{"formula": "14H-SiC", "sg": "P3m1", "xc": "DFT (r2SCAN)", "volume at 300 K [Å³/atom]": 10.42, "density at 300 K [g/cm³]": 3.19, "static bulk modulus [GPa]": 228, "observed": "volume = 10.35 Å³/atom (diffraction); SiC (3C, F-43m): bulk modulus = 227 GPa (Raman); SiC (moissanite (hexagonal), P63mc): density = 3.2 g/cm³"}